Calculated properties

According to r2SCAN, BaNd2BeO5 in #14 has a conduction-band effective mass at 5° from [101] of 1.1 m_e, an electron m* (∥ b) of 1.2 m_e and a conduction-band effective mass at 10° from [10−1] of 1.6 m_e.
According to r2SCAN, Ca3(PO4)2 in #38 has a Bader volume averaged over Ca sites of 12.1 Å^3, a Bader volume averaged over P sites of 2.8 Å^3 and a Bader volume averaged over O sites of 16.5 Å^3.
At the r2SCAN level, HfMnAl in #74 shows a max. atomic-sphere spin moment ms of 3.25 Bohr magnetons and an energy difference E_non-AM − EAM between the most stable non-altermagnetic and altermagnetic orders of -29 meV per magnetic atom.
According to r2SCAN, PbAl2O5 in #63 has a total magnetic moment per atom of 0.00 μB/atom.
At the r2SCAN level, TiGeSi in #63 shows a root-mean-square displacement of silicon atoms along a at 298 K of 0.069 angstrom, a √⟨u_b²⟩ of Si at 298 K of 0.070 angstrom and an rms vibrational amplitude of silicon in the c direction at 298 K of 0.069 angstrom.
According to r2SCAN+U, CoInTeO6 in P312 has a heat of formation of -1.45 eV/atom.
According to r2SCAN, Na2Ca3Ta2O9 in #155 has a K/G of 1.54, a speed of longitudinal sound waves of 5.17 km/s, a transverse sound velocity of 3.05 km/s, an average elastic wave velocity vm of 3.38 km/s, a Debye temperature of 417 K and a lower limit of lattice thermal conductivity of 1.1 W/(m K).
According to r2SCAN, ScTaGe in #139 has a heat of formation of -0.64 eV/atom.
According to r2SCAN + SOC, Na3AlS3 in #14 has a spin splitting ΔEVB of 0.00 meV, a k-linear spin-splitting coefficient of the valence band of 0.00 eV Å, a SOC-induced conduction-band spin splitting of 0.00 meV and a conduction-band spin-splitting coefficient α of 0.00 eV Å.
According to r2SCAN, Sr2FeAlO6 in #225 has a Curie-Weiss temperature θCW of -194 K.
According to HSE06, CdSnO3 in #62 has a calculated VBM–CBM gap of 2.61 eV. In the lab, it shows a band gap of 3.0 eV (powder).
At the r2SCAN+U and HSE06 level, Ti2VO6 in Pnnm shows a total (electronic + ionic) dielectric constant of 160.0.
At the r2SCAN+rVV10 with HSE06 band edges level, tetragonal AlInP2(100) [zincblende (110)] deposited on cubic K2PtCl6(110) shows a valence band step from the substrate to the film of 1.63 eV and a conduction band step from the substrate to the film of 0.89 eV.
At the r2SCAN+U+rVV10 level, AgFeCl5 in #15 shows an effective mass of electrons of 0.64 m_e.
At the r2SCAN level, VNi6Pt in #187 shows a real part of the dielectric function at 633 nm of -11 and an imaginary part of the dielectric function at 633 nm of 30.
At the HSE06 level, Sb2OSe2 in #12 shows a calculated Eg (1L) of 2.22 eV.
According to r2SCAN, Ni9AlSn2 in #123 has a log-log slope of magnetic moment versus volume of 1.57 and a bulk modulus under hydrostatic loading of 190 GPa.
At the r2SCAN level, Sr2NbWN5 in Cmc21 shows an energy offset between the first and second valence bands of 0.04 eV.
At the HSE06 level, a neutral native Zn interstitial in Zr4ZnN3 in #194 (48-atom cell, chemical potentials of the pure elements) (remark: doubtful: it includes the strain energy of another functional's geometry) shows a defect formation energy of -0.96 eV.
At the r2SCAN level, a neutral vacant Si site in Sr2CuSi in #160 (28-atom host supercell) shows a mean radial displacement of the defect's first coordination shell (positive outward) of 0.295 angstrom and a largest displacement of a host atom of 0.295 angstrom.
At the r2SCAN level, Sn3GeO8 in #71 shows a fixed-lattice dE_CBM/dT at 300 K of -0.13 meV/K, a zero-point renormalization of the conduction band minimum at fixed lattice parameters of -109 meV and an electron–phonon renormalisation of the conduction band minimum at 300 K with fixed lattice parameters of -128 meV.
According to r2SCAN+D4, In2BiTe(001) surface in #63 (slab thickness = 15.3 Å) has a density of states within about 0.2 eV of the Fermi energy of 0.232 states/eV per atom.
According to HSE06, Mg on the Cu site in Cu2ZnSnSe4 in #121 has a (+/0) CTL above the VBM of 0.60 eV and a (+/0) CTL below the CBM of 0.01 eV.
According to r2SCAN, Ca2Y3Pt2 in #12 has a calculated VBM–CBM gap of 0.00 eV.